DFT results

According to DFT-r2SCAN, a (100)-oriented surface of PdGa (space group No. 198) (PdGa-terminated, with PdGa beneath) has a work function of 4.46 eV.
According to DFT-r2SCAN, Rh4Ga3Si (space group I4/mmm) has an interband ε2 (3 eV) of 13 and an interband ε2 (5 eV) of 6.0.
At the r2SCAN and HSE06 level, La15GdO24 (space group C2) shows a static dielectric constant of 16.9.
At the DFT-r2SCAN level, a (211)-oriented surface of Mg3ZnS4 (space group No. 215) shows a surface energy of 0.89 J/m².
At the DFT-r2SCAN level, Ba3InAlSn2 (space group No. 44) shows a nearest neighbours (In–Al) of 2.65 Å, a nearest neighbours (Al–Sn) of 2.78 Å, a nearest neighbours (In–Sn) of 2.89 Å, a nearest neighbours (Ba–Al) of 3.61 Å, a nearest neighbours (Ba–Sn) of 3.64 Å and a nearest neighbours (Ba–In) of 3.69 Å.
According to r2SCAN+SOC, YRh2B2C (space group No. 139) (under 10 GPa) has a volume of 11.7 Å³ per atom.
According to DFT-r2SCAN, CsReO2Cl4 (space group No. 14) has a field gradient Vzz (Cs) of 3.46 ×10²¹ V/m², a field gradient's asymmetry (Cs) of 0.84, a quadrupole coupling size (Cs) of 0.287 MHz, a highest NQR line (Cs) of 0.057 MHz, a field gradient Vzz (Re) of 27.8 ×10²¹ V/m² and a field gradient's asymmetry (Re) of 0.81.
According to DFT-r2SCAN, TcMn3Si4 (space group No. 146) has a magnetic moment of 0.95 μB per atom.
According to DFT-r2SCAN, wurtz-stannite Li2CdGeO4 (absolute temperature 300 K) has a median free path (heat carriers) of 62 nm, a median speed (heat carriers) of 2.5 km/s and a median lifetime (heat carriers) of 23 ps.
According to DFT-r2SCAN, Pd6CdSb (space group No. 123) has a volume of 16.1 Å³ per atom.
According to DFT-r2SCAN, Co2GaAl (space group No. 225) has a nearest neighbours (Co–Al) of 2.46 Å and a nearest neighbours (Co–Ga) of 2.46 Å.
According to DFT-r2SCAN, AgCu2RuF8 (space group No. 2) has a site moments (Ag) of 0.05 μB, a site moments (Cu) of 0.65 μB and a site moments (Ru) of 0.80 μB.
At the DFT-r2SCAN level, Ca2Pt4ZnGa3 (space group No. 115) shows an electrons per atom (filled shells, Pt 5d) of 9.1, a band centre from the Fermi level (filled shells, Pt 5d) of -3.63 eV, an electrons per atom (filled shells, Zn 3d) of 10, a band centre from the Fermi level (filled shells, Zn 3d) of -7.46 eV, an electrons per atom (filled shells, Ga 4s) of 1.4 and a band centre from the Fermi level (filled shells, Ga 4s) of -6.88 eV.
According to DFT-r2SCAN, Ba3Pt4Al4 (space group No. 63) has a rms displacement along one axis at 298 K (Ba) of 0.145 Å, a rms displacement along one axis at 298 K (Pt) of 0.117 Å and a rms displacement along one axis at 298 K (Al) of 0.113 Å.
At the r2SCAN+U+rVV10 level, manganese hydrazinium sulfate (space group No. 2) shows an electrons per atom (filled shells, S 3p) of 1.2, a band centre from the valence band top (filled shells, S 3p) of -7.30 eV, an electrons per atom (filled shells, O 2p) of 4.9 and a band centre from the valence band top (filled shells, O 2p) of -4.08 eV.
At the DFT-r2SCAN level, cesium hexafluoroarsenate (space group No. 148) shows a rms displacement along one axis at 0 K (Cs) of 0.052 Å, a rms displacement along one axis at 0 K (As) of 0.047 Å and a rms displacement along one axis at 0 K (F) of 0.078 Å.
According to DFT-r2SCAN, Sc2Ni3 (space group No. 71) has a nearest neighbours (Ni–Ni) of 2.34 Å and a nearest neighbours (Sc–Ni) of 2.59 Å.
According to OFR2, MoPt2Co (space group P4/mmm) has a magnetic moment of 0.58 μB per atom.
According to r2SCAN-L, Ta3PdZn2 (space group No. 123) has a density of states within about 0.2 eV of the Fermi level of 0.574 states/eV per atom.
According to DFT-r2SCAN, chalcopyrite Ga2AsP (space group I-42d) has an electron density of states mass of 0.41 m_e, an effective density of conduction states at 300 K of 6.6e+18 per cm³, a distance to the next conduction band of 0.00 eV, a hole mass of 0.40 m_e, a hole density of states mass of 1.0 m_e and an effective density of valence states at 300 K of 2.6e+19 per cm³.
At the vdW-DF-C09 level, WCu7 (space group I4/mmm) shows a density of states within about 0.2 eV of the Fermi level of 0.380 states/eV per atom.
According to DFT-HSE06, double perovskite Sr2YOsO6 has a calculated band gap of 2.17 eV.
At the r2SCAN+rVV10 level, RbPbIrH6 (space group F-43m) shows an electron effective mass of 0.56 electron masses.
According to GW (G0W0 from r2SCAN), wurtzite-derived Zn2PN3 has a calculated least direct gap of 5.24 eV, a quasiparticle weight at valence top of 0.79, a quasiparticle weight at conduction bottom of 0.83, a calculated band gap with spin-orbit coupling of 4.42 eV and a calculated least direct gap with spin-orbit coupling of 5.24 eV. Experiment gives it a band gap of 4.2 eV (powder, N K-edge X-ray emission and absorption spectroscopy).